Formula, Symmetry, System, Functional, Remark, Result, lab value
AgAl4, P63/mmc, "wavelength: 633, thickness: 10", "r2SCAN+rVV10, for the best-conducting or the mean polarisation", -, first plasmon energy Ep (best-conducting or mean polarisation) 15.37 eV, -
InPd2Y, Fm-3m, lattice parameters set to YAu2In values, WC, -, DOS within ~0.2 eV of EF 0.532 states/eV per atom; average Fermi velocity 6.640 10⁵ m/s, -
UAs2, P4/nmm, -, DFT-r2SCAN, -, shear modulus of elasticity 54 GPa, -
BaSbClF6, R3m, -, DFT-r2SCAN, -, net magnetization 0.0 μB/atom, -
zirconium germanate (ZrGeO4), I41/amd, -, "r2SCAN, from the elastic constants", -, polycrystalline longitudinal sound velocity 7.87 km s⁻¹; S-wave velocity VS of the polycrystalline aggregate 4.08 km s⁻¹; θD from the elastic constants Cij 590 K, -
GaTa2C MAX phase, -, -, DFT-PBEsol, -, DOS within ~0.2 eV of EF 0.379 states/eV per atom, -
HgZn2SSe2, I-4m2, -, DFT-PBEsol, -, average volume per atom 23 Å3/atom, -
GaBP2, P3m1, -, DFT (LDA), doubtful: the gap is so narrow that the bands may be inverted, average electron effective mass 0.32 m_e, -
vanadium aluminum carbide MAX phase, P63/mmc, pressure: 9 GPa, DFT (LDA), -, DOS within ~0.2 eV of EF 0.510 states/eV per atom, -
LuOSH, P4/nmm, -, DFT-HSE06, -, computed Eg^dir 4.03 eV, -
V3Sc2K3O12, Ia-3d, -, DFT-PBEsol, without LO-TO splitting, highest Γ-point phonon frequency 918 1/cm, -
WMo2S6, Cm, "sheet, 2 layers", SevenNet-l3i5+D3(BJ) (machine-learned potential), -, cleavage energy 0.6 J m-2, -
cadmium fluoride (CdF2), P42/mnm, -, DFT-PBEsol, -, lowest optical-branch frequency at the BZ center (negative for an imaginary mode) 30.95 1/cm, -
MgZn3O4, P3m1, -, GW (G0W0@PBE), -, computed minimum direct band gap 2.648 eV, "Mg0.25Zn0.75O (alloy, wurtzite, P63mc): band gap 3.8 eV (film, 300 K, optical absorption)"
In2Ni, P4/mmm, -, DFT-r2SCAN, -, average volume per atom 19 Å3/atom, -
SnPtSe, P213, -, DFT-HSE06, -, computed Eg^dir 1.10 eV, -
RbKFe2O4, C2221, transition: Curie, "r2SCAN fit to orders, mean field", -, mean-field Curie temperature from energy mapping 1884 K, -
BeLaSi, P-6m2, -, DFT-r2SCAN, -, crystal density 4.77 g/cc; energy relative to competing phases -20 meV per atom; E_coh per atom 4.75 eV per atom; D(EF) 0.34 per eV per atom, -
calcite-type scandium borate, R-3c, -, DFT-r2SCAN, -, electronic part of the relative permittivity (εel) 3.63, -
UThAs2, R-3m, -, DFT-r2SCAN, -, crystal density 9.73 g/cc; energy relative to competing phases 13 meV per atom; E_coh per atom 5.68 eV per atom; D(EF) 0.76 per eV per atom, -
CsNaS, P4/nmm, -, HSE06@PBE, -, computed Eg 3.7 eV, -
"ZnTe–10% CdTe solid solution with 10^18.2 cm⁻³ As doping, grown at 800 °C (anion share 0.4)", -, -, r2SCAN, an upper limit, log10 of the compensating charge concentration in cm⁻³ 12, -
ordered CdS0.75Se0.25, P-43m, -, HSE06@PBE, -, computed Eg 1.8 eV, -
WAu2S4, P-42m, "ε_[110] = -3%, uniaxial", PET-OMat-S+D3(BJ) (machine-learned potential), -, E(ε) − E(0) 2.991 meV per atom; uniaxial stress (tension positive) -1.349 GPa, -
BiAsO4, I41/a, -, DFT-HSE06, without LO-TO splitting, highest Γ-point phonon frequency 829 1/cm, -
RbMg4Sb3, P4/mmm, -, DFT-HSE06, -, computed Eg 1.3 eV, -
NbLaN3, R-3c, -, DFT-r2SCAN, -, crystal density 6.74 g/cc; energy relative to competing phases 169 meV per atom; E_coh per atom 6.11 eV per atom; D(EF) 0.36 per eV per atom, -
CsCuSCl5, C2/c, -, r2SCAN+rVV10, the magnetic order is undecided, net magnetization 0.0 μB/atom, -
Ga3BeOs2Ti3, P-62m, -, DFT-r2SCAN, -, average volume per atom 15 Å3/atom, -
NdOH, P21/m, -, DFT-r2SCAN, -, crystal density 6.73 g/cc, -
ordered ZnS0.5Se0.5, P3m1, under biaxial strain of +0.8% in the (0001) plane, DFT-PBEsol, -, single-crystal elastic constant C33 132.2 GPa; single-crystal elastic constant C44 25.71 GPa; E(ε) − E(0) 0.735 meV per atom; average in-plane stress (tensile positive) 1.095 GPa; polycrystalline Poisson's ratio ν (Hill average) 0.306; longitudinal sound speed in the polycrystalline material 4.767 km s⁻¹, -
TiSiC2, P-4m2, "under biaxial strain of +2% in the (110) plane, other dimensions fixed", BLYP, -, average electron effective mass 0.53 m_e, -